Calculated properties

| Compound | Space group | Case | Method | Remark | Volume [Å³ per atom] | lab value |
|---|---|---|---|---|---|---|
| Ta3WC3 | R3m, No. 160 | - | DFT (PBEsol) | - | 11.9 | - |
| Al2Ti2O7 | C2/c, No. 15 | uniaxial strain ε = +2.25% along [001] | rigid-ion Morse (force field) | - | 12.1 | - |
| Sc4Rh3Sb3 | I-43d | - | r2SCAN meta-GGA | - | 19.9 | - |
| Ca2Mn(AsO4)2·2H2O | P21/c | - | r2SCAN+U | - | 10.8 | - |
| CaYIn2Te4 | P2/m, No. 10 | - | r2SCAN+rVV10 | - | 32.1 | - |
| LaEuAg2Cu2Ge4 | C222, No. 21 | - | r2SCAN meta-GGA | - | 19.4 | - |
| Cr2Pt2AgAu3 | Fmmm, No. 69 | - | DFT (PBEsol) | - | 15.7 | - |
| CrPt | Pmma, No. 51 | - | DFT-LDA | not the ground state; doubtful | 12.8 | - |
| Sc2Ge3Cl12 | P31m, No. 157 | - | r2SCAN+rVV10 | - | 26.5 | - |
| Zn2ScAl3O8 | Cm | - | DFT (PBEsol) | - | 10.3 | - |
| Sc2RhPtAl4 | Amm2, No. 38 | - | r2SCAN meta-GGA | - | 17.2 | - |
| Mg2NiN2 | R-3m, No. 166 | - | r2SCAN+rVV10 | - | 13.2 | - |
| ZnMoN2 | P6_3/mmc, No. 194 | +1% equibiaxial strain in (0001) | AM05 | - | 9.8 | - |
| C16H15N3O6 | P1, No. 1 | - | r2SCAN+rVV10 | - | 8.6 | volume 9.05 Å³/atom (193 K, diffraction) |
| YbNi4Au | F-43m, No. 216 | - | r2SCAN meta-GGA | - | 13.6 | - |
| B20 cobalt monogermanide | - | -0.75% equibiaxial strain in (111) | PET-OMat-S (machine-learned potential) | - | 12.4 | - |